Simulation summary

Q: What does DFT (LDA) give for tetragonal ordered Mg₀.₇₅Cd₀.₂₅Se (space group P-4m2)?
A: The frequency of the lowest Γ-point optical mode (negative values denote imaginary frequencies) is 43.88 cm-1.

Q: What does DFT-r2SCAN give for trigonal SrZnAsO (space group P-3m1)?
A: The ΔE_hull is 23 meV atom⁻¹, the atomization energy per atom is 3.84 eV per atom and the D_calc is 5.16 g/cc.

Q: What does DFT-r2SCAN give for monoclinic TiAs₂O₇ (titanium pyroarsenate) (space group P2₁/c)?
A: The upper limit of the phonon spectrum is 1011 cm-1, the zone-center wavenumber νLO of the highest longitudinal mode is 1004 cm-1, the centroid of the phonon DOS is 424 cm-1, the Debye temp. (from avg. phonon frequency) is 813 K, the width of the largest phonon bandgap is 185 cm-1 and the zero-point energy is 78.8 meV atom⁻¹.

Task: estimate the DFT-r2SCAN result for Ti2MnCoRh2Ga2 (space group P-4m2).
Answer: G-modulus 68.1 GPa, elastic modulus (E) 179 GPa, Poisson's coefficient ν 0.32, D_calc 8.35 g/cc, bulk modulus of elasticity 162 GPa and universal anisotropic index 2.2

Q: What does r2SCAN+rVV10 give for cubic Cs₄SiTe₄ (space group P-43n)?
A: The calculated lowest direct bandgap including spin-orbit interaction is 2.21 eV.

Q: What does r2SCAN+rVV10 give for C22H18CuN2O18Yb2 (space group P-1)?
A: The number of electrons in occupied 4f states per Yb atom is 13.1, the centroid of the occupied Yb 4f PDOS (E_VBM = 0) is -1.87 eV, the number of electrons in occupied 3d states per Cu atom is 9.2, the centroid of the occupied Cu 3d PDOS (E_VBM = 0) is -2.20 eV, the number of electrons in occupied 2p states per C atom is 2.3 and the centroid of the occupied C 2p PDOS (E_VBM = 0) is -5.51 eV.

Experimentally, unstrained MgTiO3 (R-3) has a volume of 10.25 Å³/atom (diffraction).
Q: What does PET-MAD-S 1.6 (machine-learned potential) give for geikielite (MgTiO3) (space group R-3) (-4.5% uniaxial strain along [0001])?
A: The average volume per atom is 10 Å³ per atom.

Q: What does r2SCAN with spin–orbit coupling give for triclinic ordered Mg₀.₂₅Cd₀.₇₅SeO₃ (space group P-1)?
A: The spin-splitting energy ΔE (VB) is 0.00 meV, the valence-band spin-splitting coefficient α is 0.00 eV Å, the spin-splitting energy ΔE (CB) is 0.00 meV and the coefficient α of the linear-in-k spin splitting in the conduction band is 0.00 eV Å.

Q: What does r2SCAN+rVV10 shifted to the HSE06 gap give for triclinic C₄H₄N₆O₇ (space group P-1)?
A: The photon energy hν at the 1 per micron onset of direct absorption is 4.08 eV, the calculated absorption edge offset above Eg is 0.05 eV, the photon energy hν at the 10 per micron onset of direct absorption is 5.36 eV, the direct-transition absorption coefficient α(589 nm) is 0.00 per μm and the maximum theoretical PV efficiency for a 0.5-micrometer-thick absorber (direct absorption only) is 0.0 %.

Q: What does r2SCAN with HSE06 band edges give for O on Bi's site in antiperovskite Ca3BiN (space group Pm-3m)?
A: The unpaired-spin count for q = +1 is 0.00 and the unpaired-spin count for q = 0 is 1.

Task: estimate the DFT-r2SCAN result for Bi(Sn) (next to 3 Ni and 3 Pd) in trigonal Pd-Au-Ni-Sn compound PdAuNiSn₂ (space group P3m1) (1 in every 12 substituted).
Answer: electronic DOS in a window of about ±0.4 eV centered on the Fermi energy 0.357 states/eV per atom

Q: What does DFT-r2SCAN give for cubic Ti-Fe-Rh-Ga compound TiFeRhGa (space group F-43m)?
A: The PDOS(EF) of titanium 3d orbitals per eV per atom of Ti is 0.037, the PDOS(EF) of iron 3d orbitals per eV per atom of Fe is 0.080, the PDOS(EF) of rhodium 4d orbitals per eV per atom of Rh is 0.050, the PDOS(EF) of gallium 4s orbitals per eV per atom of Ga is 0.001 and the PDOS(EF) of gallium 4p orbitals per eV per atom of Ga is 0.021.

Task: estimate the DFT-HSE06 result for orthorhombic silver cadmium gallium telluride (AgCd₂GaTe₄) (space group Pmn2₁).
Answer: electron band mass 0.10 m0

Q: What does DFT-r2SCAN give for monoclinic magnesium tungsten oxide (Mg₃WO₆) (space group P2₁/c)?
A: The effective mass of holes at 8° to the ab-plane normal is 2.8 m0, the hole band mass in a direction inclined at 8° to [100] is 4.5 m0 and the b-axis hole mass mh,b is 4.5 m0.

Q: What does r2SCAN+rVV10 give for rhombohedral Y₄TeS₂ (space group R-3m)?
A: The second-order elastic constant C11 is 131 GPa, the second-order elastic constant C12 is 27.4 GPa, the second-order elastic constant C13 is 56.7 GPa, the second-order elastic constant C33 is 125 GPa, the second-order elastic constant C44 is 45.7 GPa and the second-order elastic constant C14 is 20.5 GPa.

Task: estimate the r2SCAN+rVV10 result for C12H8Cl2N2 (space group P21/c).
Answer: number of electrons in occupied 2p states per C atom 2.7, centroid of the occupied C 2p PDOS (E_VBM = 0) -4.76 eV, number of electrons in occupied 1s states per H atom 0.7, centroid of the occupied H 1s PDOS (E_VBM = 0) -5.72 eV, number of electrons in occupied 2p states per N atom 3.1 and centroid of the occupied N 2p PDOS (E_VBM = 0) -4.07 eV